- CeEuAgTe3 in Cmcm: r2SCAN+rVV10 energy offset ΔE to the next same-spin valence band 0.00 eV, depth of the opposite-spin valence-band top below the VBM 0.79 eV
- Mg₃NiY in P2₁/m: r2SCAN unscreened free-carrier plasma energy ħω_p 3.47 eV, minimum principal-axis bare plasma energy ħω_p,min 3.02 eV, lowest plasmon energy 11.93 eV, plasmonic figure of merit −ε′/ε″ at 633 nm 0.45, solar-weighted absorptance of an optically thick sample 33 %, daylight transmittance of a 10 nm film 23 %
- CrFe₃Mn₂O₂₄P₆ in P1: HSE06 net magnetic moment μ 0.06 Bohr magnetons per atom
- BiSiTe₃, neutral Si monovacancy (V_Si) in a sheet, supercell size: 30 atoms: r2SCAN height difference Δz between the highest and lowest atoms 3.986 Å, average outward displacement of the defect's nearest neighbors -0.534 Å, displacement d_max of the most displaced host atom 1.117 Å
- chalcopyrite CdSnP2 in I-42d, interstitial Sn: HSE06 (remark: further charges may be stable) transition level ε(+1/+2) measured from the VBM 0.93 eV, transition level ε(+1/+2) measured down from the CBM 0.27 eV, transition level ε(0/+1) measured from the VBM 1.00 eV, transition level ε(0/+1) measured down from the CBM 0.20 eV
- BiTi in P2₁3, in the ZrBi lattice: HSE06 density of electronic states g(E) within roughly 0.2 eV on either side of the Fermi level 0.521 states/eV per atom, arithmetic mean of the Voigt and Reuss shear moduli 13.66 GPa, Hill-averaged Young's modulus 37.55 GPa, elastic constant C11 87.27 GPa, elastic constant C12 31.42 GPa, elastic constant C44 8.08 GPa
- HgZn3STe3 in P3m1: MACE-MPA-0 (machine-learned potential) arithmetic mean of the Voigt and Reuss shear moduli 16.43 GPa, Hill-averaged Young's modulus 43.77 GPa, elastic constant C11 63.19 GPa, elastic constant C12 36.22 GPa, elastic constant C13 26.87 GPa, elastic constant C33 86.38 GPa
- AuPdV in I4mm: r2SCAN σ_abs/V for a small spherical nanoparticle in water at λ = 400–700 nm 12 μm²/μm³, σ_abs/V for a small spherical nanoparticle in water at λ = 700–1350 nm 4.3 μm²/μm³
- GdAg2 in I4/mmm: B3LYP average volume per atom 23.3 Å3/atom [expt.: volume 21.84 Å³/atom (diffraction)]
- AuIrTa₂ in P4/mmm: r2SCAN N(EF) 0.71 per eV per atom
- Ta₁₄TiW in Cmmm: r2SCAN Drude plasma energy ħΩ_p 6.13 eV, rms electron group velocity at EF 4.63 ×10⁵ m/s, figure of merit ρ0λ 6.59 ×10⁻¹⁶ Ω m², ωp,min 5.52 eV, largest principal plasma frequency 7.18 eV, figure of merit ρλ along the optimal transport axis 4.87 ×10⁻¹⁶ Ω m²
- CeP₄Sr₂Th in P2/m: HSE06 calculated band gap 1.02 eV